formula & space group & case & method & remark & result & lab value \\
\hline
tetragonal LaBiAl$_2$O$_6$ & No. 121 & uniaxial strain ∥ [100]: +0.75% & r2SCAN & doubtful & harmonic mean of the directional hole effective masses 1.328 m_0 & - \\
B6O & R-3m & -3% biaxial strain in the (0001) plane & revPBE & doubtful & harmonic mean of the directional hole effective masses 0.562 m_0 & - \\
B4P3N & P-43m & - & GFN1-xTB (tight binding) & - & harmonic mean of the directional hole effective masses 0.313 m_0; arithmetic mean of the Voigt and Reuss shear moduli 159.8 GPa; VRH Young's modulus 376.9 GPa; highest Γ-point phonon frequency of the simulation cell 831.3 1/cm; enthalpy of mixing ΔH$_{mix}$ from the F-43m end members BP and BN 303.7 meV/atom; VRH Poisson's ratio 0.179 & - \\
tetragonal ordered HfSn$_{0.5}$Si$_{0.5}$O$_4$ & No. 119 & - & PBEsol & doubtful & harmonic mean of the directional hole effective masses 3.810 m_0 & - \\
wurtzite ZnS & P63mc & - & r2SCAN & - & harmonic mean of the directional hole effective masses 0.481 m_0 & hole mass = 0.49 m_e (in the basal plane, top) \\
B1 strontium monosulfide & - & shear strain of +1.5% between the [001] and [110] directions & PBE+D3 & - & harmonic mean of the directional hole effective masses 0.525 m_0; strain-induced change in total energy 0.473 meV/atom; shear stress 0.372 GPa & - \\
monoclinic ordered Sn$_{0.5}$Ge$_{0.5}$SSe & No. 6 & - & vdW-DF-cx & doubtful: the gap is so narrow that the bands may be inverted & harmonic mean of the directional hole effective masses 0.538 m_0 & - \\
trigonal Ga$_2$AlP$_3$ & No. 156 & - & PBE & - & harmonic mean of the directional hole effective masses 0.234 m_0 & - \\
half-Heusler lithium zinc phosphide & - & pressurized to 8 GPa & LDA (VWN) & - & harmonic mean of the directional hole effective masses 0.223 m_0 & - \\
NaCl-type caesium hydride & - & - & PBEsol & - & harmonic mean of the directional hole effective masses 0.615 m_0; arithmetic mean of the Voigt and Reuss shear moduli 7.52 GPa; VRH Young's modulus 18.11 GPa; single-crystal elastic constant C11 26.45 GPa; single-crystal elastic constant C12 2.09 GPa; single-crystal elastic constant C44 5.39 GPa & - \\
tetragonal NaLaSn$_2$O$_6$ & No. 121 & - & PBEsol & doubtful & harmonic mean of the directional hole effective masses 1.530 m_0 & - \\
PbTiO3 & P4mm & at 8 GPa & PBEsol & - & harmonic mean of the directional hole effective masses 0.412 m_0; arithmetic mean of the Voigt and Reuss shear moduli 80.64 GPa; VRH Young's modulus 210.8 GPa; single-crystal elastic constant C11 350.6 GPa; single-crystal elastic constant C12 142.7 GPa & PbTiO3 (P4mm) at ambient pressure: Young's modulus = 81 GPa (298 K), C12 = 101 GPa (single crystal, Brillouin scattering); PbTiO3 (perovskite, P4mm) at ambient pressure: C11 = 235 GPa (300 K, Brillouin scattering) \\
rhombohedral ZrSiC$_2$ & No. 160 & uniaxial strain ∥ [0001]: +2.25% & PBEsol+SOC & - & harmonic mean of the directional hole effective masses 0.717 m_0 & - \\
orthorhombic ordered W$_{0.5}$Mo$_{0.5}$S$_2$ & No. 59 & - & rev-vdW-DF2 & - & harmonic mean of the directional hole effective masses 0.742 m_0 & - \\
fluorite-type barium difluoride & - & pressurized to 7.5 GPa & LDA (VWN) & doubtful & harmonic mean of the directional hole effective masses 2.955 m_0 & - \\
3C-gallium monophosphide & - & biaxially strained by -1.5% in the (001) plane & PBEsol & - & harmonic mean of the directional hole effective masses 0.210 m_0; arithmetic mean of the Voigt and Reuss shear moduli 53.15 GPa; VRH Young's modulus 133.5 GPa; strain-induced change in total energy 4.170 meV/atom; mean in-plane stress σ$_∥$ (positive = tensile) -2.219 GPa & unstrained GaP (F-43m): hole mass = 0.6 m_e (single value), shear modulus = 55.3 GPa (isotropic average of measured elastic constants), Young's modulus = 140 GPa \\
orthorhombic Pb$_3$ZrHf$_2$O$_9$ & No. 65 & - & PBEsol & doubtful & harmonic mean of the directional hole effective masses 0.484 m_0 & - \\
trigonal CaMg$_2$Sb$_2$ & No. 164 & - & PBE & - & harmonic mean of the directional hole effective masses 0.209 m_0 & - \\
trigonal In$_2$AlN$_3$ & No. 164 & uniaxial strain ∥ [0001]: +1.2% & GLLB-SC & doubtful & harmonic mean of the directional hole effective masses 0.740 m_0 & - \\
tetragonal ZrSnC$_2$ & No. 115 & - & WC & - & harmonic mean of the directional hole effective masses 0.552 m_0 & - \\
tetragonal ScGaAlN$_3$ & No. 107 & - & WC & - & harmonic mean of the directional hole effective masses 0.321 m_0 & - \\
monoclinic ordered In$_{0.75}$Ga$_{0.25}$Se & No. 8 & - & PBE+D3 & - & harmonic mean of the directional hole effective masses 0.121 m_0 & - \\
hexagonal La2O2S & P-3m1 & +1.5% biaxial strain in the (0001) plane & LDA & - & harmonic mean of the directional hole effective masses 1.514 m_0 & - \\
tetragonal In$_2$AlAs$_3$ & No. 119 & - & PBEsol & doubtful: the gap is so narrow that the bands may be inverted & harmonic mean of the directional hole effective masses 0.055 m_0 & - \\